- CuH4C3IN (Pcca, Z = 8, 293 K, diffraction): unit-cell volume (experimental) 1030 Å³, or 12.87 Å³ per atom